Computed values

Cs2AgPbBr5Cl [I4mm] was studied in DFT-r2SCAN, where its volume equals 35.0 Å³ per atom.

Within DFT-r2SCAN, Co3Ge [P6_3/mmc] is found to have a volume of 11.3 Å³ per atom.

Within DFT-r2SCAN, LuCuZrS4 [Imma] is found to have a volume of 21.1 Å³ per atom.

Within HSE06+D3(BJ), Nb2ZrTiS4Se4 [C2/m] is found to have a volume of 19.8 Å³ per atom.

Within DFT-PBEsol, SnSeO [P31] (-1% biaxial strain in the (0001) plane) is found to have a volume of 24.1 Å³ per atom.

Within rVV10, GeS2 [P4_2/nmc] (P = 4 GPa) is found to have a volume of 20.7 Å³ per atom. In experiments on GeS2 (I-42d) at ambient pressure, the volume is 22.88 Å³/atom (diffraction).

ZrRhCu [P4/nmm] was studied in DFT-r2SCAN, where its volume equals 16.1 Å³ per atom.

Within DFT-r2SCAN, Sc4BSe3 [R-3m] is found to have a volume of 19.2 Å³ per atom.

Nb3Al2 [P4/mbm] (P = 5 GPa) was studied in DFT-r2SCAN, where its volume equals 16.6 Å³ per atom.

Zr3Nb2N5 [C2/m] was studied in DFT-PBEsol, where its volume equals 11.3 Å³ per atom.

Within DFT (LDA), Mn2Ir3Ge [P-3m1] (at 6 GPa) is found to have a volume of 13.2 Å³ per atom.

Within DFT-r2SCAN, Cu5Si2 [P4/mmm] is found to have a volume of 12.4 Å³ per atom.

Within HSEsol, zinc blende MgTe is found to have a volume of 33.2 Å³ per atom. Experiment gives MgTe (P63mc) a volume of 33.00 Å³/atom (diffraction).

Within DFT-r2SCAN, Fe4Co2GaSb2 [Cmcm] is found to have a volume of 15.8 Å³ per atom.

Y2Si2O7 [P41212] was studied in DFT-HSE06, where its volume equals 12.2 Å³ per atom. In experiments on Y2Si2O7 (C2/m), the volume is 12.92 Å³/atom (280 K, diffraction).

Fe4Ni7Pd [P-1] was studied in DFT-r2SCAN, where its volume equals 11.4 Å³ per atom.

Sr3P4O13 [P-1] was studied in DFT-r2SCAN, where its volume equals 13.5 Å³ per atom. In experiments on it, the volume is 13.49 Å³/atom (diffraction).

Mg24Pt16Zn9 [R3m] was studied in DFT-r2SCAN, where its volume equals 17.1 Å³ per atom.

K3AgAu2Cl9 [P-3m1] was studied in r2SCAN+rVV10, where its volume equals 25.6 Å³ per atom.

Pb2Zn2S3Te [Amm2] (at 3 GPa) was studied in DFT-PBEsol, where its volume equals 25.3 Å³ per atom.

Within DFT-PBEsol, K2Na2MgZn3P4 [Fmm2] is found to have a volume of 21.1 Å³ per atom.

Within r2SCAN+rVV10, Ga2SnO3 [R-3] is found to have a volume of 17.0 Å³ per atom.

LaCo4Zn [P-6m2] was studied in DFT-r2SCAN, where its volume equals 14.9 Å³ per atom.

Within r2SCAN+rVV10, AgPb5Br12 [C2/m] is found to have a volume of 34.0 Å³ per atom.